Calculated properties

We ran PBEsol on Cs2ZnNi3S4 [C222] and found that its formation energy is -0.67 eV/atom. When ThPoO4 [P4/mmm] is calculated with HSE06, the computed least direct gap is 3.25 eV. When TlBiSe₂ [R-3m] is calculated with r2SCAN, the volume is 30.2 Å³/atom. As measured, unstrained CuGaO2 (R-3m) has a band gap of 2.55 eV (powder, optical absorption). We ran PBEsol on 3R-CuGaO₂ (uniaxial strain ε = +1.2% along [0001]) and found that its computed band gap is 0.85 eV. When AuCu3-type YSn3 [Pm-3m] is calculated with PBEsol, the bulk modulus is 65 GPa. When RbLiS [P4/nmm] is calculated with r2SCAN+rVV10, the shear modulus is 17 GPa and the Young's modulus is 43 GPa. Measurements on Ir (Fm-3m) find a volume of 14.15 Å³/atom (diffraction). When fcc Ir [Fm-3m] is calculated with revPBE, the volume is 14.6 Å³/atom. We ran r2SCAN on Zr₂RuC [P6₃/mmc] and found that its formation energy is -0.59 eV/atom. We ran r2SCAN on LuCo₂PH [Cmcm] and found that its density is 9.60 g/cm³, its cohesive energy is 4.60 eV/atom and its states at Fermi level is 0.42 per eV per atom. We ran r2SCANh on LiLu2TaO6 [R3] and found that its computed least direct gap is 5.64 eV and its density is 8.59 g/cm³. When HfNbTiN₃ [I4mm] (in the HfZrTiN₃ lattice) is calculated with LDA, the density of states within about 0.2 eV of the Fermi level is 0.358 states/eV per atom. We ran PET-OMAD-S (machine-learned potential) on TiWRhCu [P4mm] and found that its volume is 14.1 Å³/atom. When MgCd(CO3)2 (R-3) is measured, the volume is 10.30 Å³/atom (diffraction). When MgCd(CO₃)₂ [P-31c] is calculated with r2SCAN, the volume is 10.4 Å³/atom. We ran r2SCAN, of the electrons alone, at long wavelengths on NdPaO4 [P4/mmm] and found that its refractive index is 2.262 and its birefringence is 0.092. We ran PBE on ZnIn₂S₄ [Cm] and found that its formation energy is -0.58 eV/atom. We ran r2SCAN+rVV10 on BePdF6 [P-1] and found that its density is 4.25 g/cm³, its energy above competing phases is 32 meV/atom and its cohesive energy is 3.86 eV/atom. When SnPb₃Se₄ [Pm-3m] is calculated with PET-OMAD-S (machine-learned potential), the volume is 27.9 Å³/atom. When a sheet of VSSe is calculated with PBE, the electron affinity is 5.57 eV. When a two-dimensional structure of Al₂TeSe (parallel-stacked bilayer, Se on top of Te) is calculated with PET-OMat-S+D3(BJ) (machine-learned potential), the binding energy of the two layers is 0.180 J/m². We ran PBE on SnPbGe₂ [Pmm2] ((100) in-plane biaxial strain of -2.4%, no out-of-plane cell relaxation) and found that its computed band gap is 0.00 eV. When Cr₂O₅ [Pmmn] is calculated with r2SCAN+U, the computed least direct gap is 1.63 eV. We ran rSCAN on InAl₂As₂Sb [I-4m2] and found that its hole mass (harmonic mean over directions) is 0.177 m_e. When Sn₂TeO₇ [P-1] is calculated with HSE06, the computed least direct gap is 2.48 eV. We ran r2SCAN on Sc₂TlC [P6₃/mmc] and found that its resistivity at 300 K is 13.9 μΩ cm. We ran PBE on ScMn6Sn6 [P6/mmm] and found that its density is 7.97 g/cm³, its energy above competing phases is 15 meV/atom, its cohesive energy is 3.68 eV/atom and its states at Fermi level is 0.38 per eV per atom. When CuBeF4 [Pnma] is calculated with r2SCAN+rVV10, the formation energy is -2.65 eV/atom. When BeB₂C₂ [Pmmn] (compare: mixture) is calculated with PBEsol against the same mixture, the energy in PBEsol above the mixture of its competing phases is 34 meV per atom. We ran PBEsol on Hf2ZrB6 [R-3m] and found that its density is 9.610 g/cm³, its mean distance to the nearest neighbour is 2.040 Å, its lattice constant a is 5.431 Å, its lattice constant c is 10.41 Å, its mean distance from Hf to its 12 nearest neighbours is 2.507 Å and its mean distance from Zr to its 12 nearest neighbours is 2.509 Å. We ran PET-OMAD-S (machine-learned potential) on Rb₆TeSe₂ [Immm] and found that its transverse speed of sound in a polycrystal is 1.351 km/s and its elastic Debye temperature is 127.0 K. We ran r2SCAN+rVV10 on Hg4TaCl6 [C2/m] (no spin) and found that its computed band gap is 0.00 eV. When layered LiRhO₂ [R-3m] is calculated with r2SCAN, the volume is 9.4 Å³/atom. When PtRh₂O₄ [P4₂/mmc] is calculated with r2SCAN, the density is 9.03 g/cm³, the energy above competing phases is 153 meV/atom, the cohesive energy is 4.66 eV/atom and the states at Fermi level is 0.68 per eV per atom.